Computed values

Compound; Symmetry; Theory; V(300 K) from first-order QHA with HSE06 [A^3/atom]; Fraction of the positive expansion contribution compensated by NTE modes (mode Grüneisen parameter γ_i < 0) at room temperature, calculated with HSE06 [%]; observed
hexagonal AlTi4N3; #194; first-order quasi-harmonic phonons in HSE06 (with r2SCAN's k-mesh correction); 11.18; 0.00; volume 11.33 Å³/atom (diffraction)